eta-AuSn₄ (space group Ccce) (-2.25% (001) biaxial strain) was studied in DFT (r2SCAN), where its DOS near E_F (about ±0.2 eV) equals 0.412 states/eV per atom and its mean biaxial stress (tension positive) equals -2.800 GPa.

TiTaCN (space group P4/mmm) was studied in SCAN, where its DOS near E_F (about ±0.2 eV) equals 0.346 states/eV per atom and its average band velocity magnitude at E_F equals 7.993 10⁵ m/s.

RhO₂ (space group P4₂/mnm) (cell parameters taken from IrO₂) was studied in DFT (PBEsol), where its DOS near E_F (about ±0.2 eV) equals 0.633 states/eV per atom.

Within DFT (PBEsol), hexagonal close-packed Rh(11-20) (6.8-Å-thick slab) is found to have a DOS near E_F (about ±0.2 eV) of 2.004 states/eV per atom.

TaZr₂C₂N (space group P3m1) was studied in DFT-LDA, where its DOS near E_F (about ±0.2 eV) equals 0.298 states/eV per atom.

Zr₂TaNbN₄ (space group P-6m2) was studied in PW91, where its DOS near E_F (about ±0.2 eV) equals 0.406 states/eV per atom.

Within PW91, MoWC (space group Pmn2₁) is found to have a DOS near E_F (about ±0.2 eV) of 0.538 states/eV per atom.

fluorite-type PtSn₂ (space group Fm-3m) (uniaxially strained by +3% along [111]) was studied in DFT-LDA, where its DOS near E_F (about ±0.2 eV) equals 0.361 states/eV per atom and its average band velocity magnitude at E_F equals 8.547 10⁵ m/s.

Within DFT (PBE), Ge₂SiC (space group P-4m2) (-3% (001) biaxial strain) is found to have a DOS near E_F (about ±0.2 eV) of 0.093 states/eV per atom, an elastic strain energy of 20.13 meV/atom and a mean biaxial stress (tension positive) of -6.535 GPa.

Within rSCAN, LaAg (space group Pm-3m) is found to have a DOS near E_F (about ±0.2 eV) of 0.880 states/eV per atom and an average band velocity magnitude at E_F of 5.202 10⁵ m/s.

Within DFT (PBEsol), γ-TiAl (space group P4/mmm) is found to have a DOS near E_F (about ±0.2 eV) of 0.907 states/eV per atom, an average band velocity magnitude at E_F of 3.679 10⁵ m/s, a direction-averaged ω_p of 4.914 eV, a ħω_p,ab of 5.083 eV, an intraband plasma frequency ω_p (E ∥ c) of 4.559 eV and a direction-averaged ρλ of 8.675 10⁻¹⁶ Ω m².

TiSb₂ (space group I4/mcm) (+1% (001) biaxial strain) was studied in vdW-DF2 (remark: doubtful), where its DOS near E_F (about ±0.2 eV) equals 0.383 states/eV per atom.

HfZrCO (space group P3m1) was studied in WC, where its DOS near E_F (about ±0.2 eV) equals 0.241 states/eV per atom and its average band velocity magnitude at E_F equals 4.193 10⁵ m/s.

CoNiGeSi (space group P4mm) was studied in DFT-LDA (remark: doubtful), where its DOS near E_F (about ±0.2 eV) equals 0.475 states/eV per atom.

Within DFT (PBEsol), W₃Ta (space group P4₂/mmc) (cell parameters taken from W₃Mo) is found to have a DOS near E_F (about ±0.2 eV) of 0.604 states/eV per atom.

Al (uniaxially strained by +1% along [001]) was studied in DFT (PBE), where its DOS near E_F (about ±0.2 eV) equals 0.413 states/eV per atom, its average band velocity magnitude at E_F equals 14.39 10⁵ m/s, its direction-averaged ω_p equals 12.42 eV, its ħω_p,ab equals 12.37 eV, its intraband plasma frequency ω_p (E ∥ c) equals 12.53 eV and its direction-averaged ρλ equals 5.072 10⁻¹⁶ Ω m². In experiments on unstrained Al (Fm-3m), the plasma energy is 14.76 eV (Drude fit to measurements, epsilon infinity taken as 1), the plasma energy is 12.5 eV (298 K, intraband Drude strength, optical) and the product of resistivity and mean free path is 7.6 10⁻¹⁶ Ω m² (single crystal, by Fuchs' model, residual resistivity against thickness).

Within DFT (PBE), Sr₂Pt₂Cd(1 0 0) (space group Immm) (9.1-Å-thick slab) (remark: doubtful) is found to have a DOS near E_F (about ±0.2 eV) of 0.447 states/eV per atom.

Within DFT (PBEsol), A15 Zr₃Sn is found to have a DOS near E_F (about ±0.2 eV) of 1.383 states/eV per atom.

Within PW91, rock-salt SnAs (space group Fm-3m) is found to have a DOS near E_F (about ±0.2 eV) of 0.339 states/eV per atom, an average band velocity magnitude at E_F of 14.23 10⁵ m/s, a direction-averaged ω_p of 8.477 eV and a direction-averaged ρλ of 9.848 10⁻¹⁶ Ω m².

Within SCAN, Sb₂AlNAs₂ (space group I-4m2) (cell parameters taken from In₂AlNAs₂) is found to have a DOS near E_F (about ±0.2 eV) of 0.322 states/eV per atom.

Within DFT (PBE), GaAl2AsN4 (space group I-42m) is found to have a DOS near E_F (about ±0.2 eV) of 0.102 states/eV per atom.

Within DFT (PBE), HfTi₃N₄ (space group P4/mmm) is found to have a DOS near E_F (about ±0.2 eV) of 0.408 states/eV per atom.

Pt₂Ga₃ (space group P-3m1) (+0.75% (0001) biaxial strain) was studied in DFT (r2SCAN), where its DOS near E_F (about ±0.2 eV) equals 0.227 states/eV per atom, its direction-averaged ω_p equals 5.426 eV, its ħω_p,ab equals 5.909 eV, its intraband plasma frequency ω_p (E ∥ c) equals 4.300 eV, its direction-averaged ρλ equals 16.05 10⁻¹⁶ Ω m² and its basal-plane ρλ equals 14.04 10⁻¹⁶ Ω m².

Within DFT-LDA, a 2D sheet of MnS₂ (double layer, interlayer rotation 180°, S at the Mn top site) is found to have a DOS near E_F (about ±0.2 eV) of 0.539 states/eV per atom, a spin polarisation in the vicinity of the Fermi level of -17.56 % and a maximum spin magnetic moment on a single atom of 2.604 μ_B.